First-principles data

Crystal, Space group, Case, Method, Calculated band gap [eV], experiment
TaNi6Ga, P4/mmm, -, DFT (r2SCAN), 0.00, -
Be2AlSi3O5N3, Pm, -, hybrid DFT (HSE06), 5.12, -
B4CN4, R-3c, -, DFT (r2SCAN), 3.57, -
C5H3BrN2Se2, P1, at 4 GPa, optB88-vdW, 1.93, -
WMoGe2Si2(110) surface, P4/mmm, 4.6 Å film, DFT (r2SCAN), 0.00, -
Rb3RuOF5, I4mm, -, DFT (r2SCAN), 1.56, -
RbNa2P, Pmmn, on the lattice of CsNa2P, hybrid DFT (HSE06), 0.62, -
AgCu2AsTe4, I-42m, -, hybrid DFT (HSE06), 0.00, -
chalcopyrite-type zinc germanium phosphide, -, -, HSEsol, 1.80, "band gap 2.0 eV (single crystal, absorption edge and electroreflectance)"
CsAlSi3O8, P-1, -, hybrid DFT (HSE06), 6.86, -
WSnS2Se2, P-3m1, -, hybrid DFT (HSE06), 0.00, -
Hf4NbC5, I4/m, -, DFT (r2SCAN), 0.00, -
Li2WBr6, R-3, -, hybrid DFT (HSE06), 0.98, -
Y5CSe4, R-3m, -, rev-vdW-DF2, 0.00, -
C24H24CuN6O14S2, P-1, -, hybrid DFT (HSE06), 3.42, -
palladium ditelluride, P-3m1, -, PBE+D3, 0.00, "band gap 0 eV (a metal, no gap)"
ZrTaSi2Te2, Imma, -, HSEsol, 0.00, -
CoNiCu, P4mm, -, HISS, 0.00, -
Mg2BeS3, Cc, -, hybrid DFT (HSE06), 4.39, -
KCdScBr6, P-31c, -, hybrid DFT (HSE06), 4.28, -
Ga2NbO5, P-1, -, DFT (r2SCAN), 2.53, -
zinc oxide, I4/m, -, hybrid DFT (HSE06), 2.81, "ZnO (hexagonal): band gap 3.2 eV (300 K, direct)"
TlCoOsO6, P312, -, hybrid DFT (HSE06), 0.00, -
Na2NpVO6, C2/m, -, hybrid DFT (HSE06), 2.62, -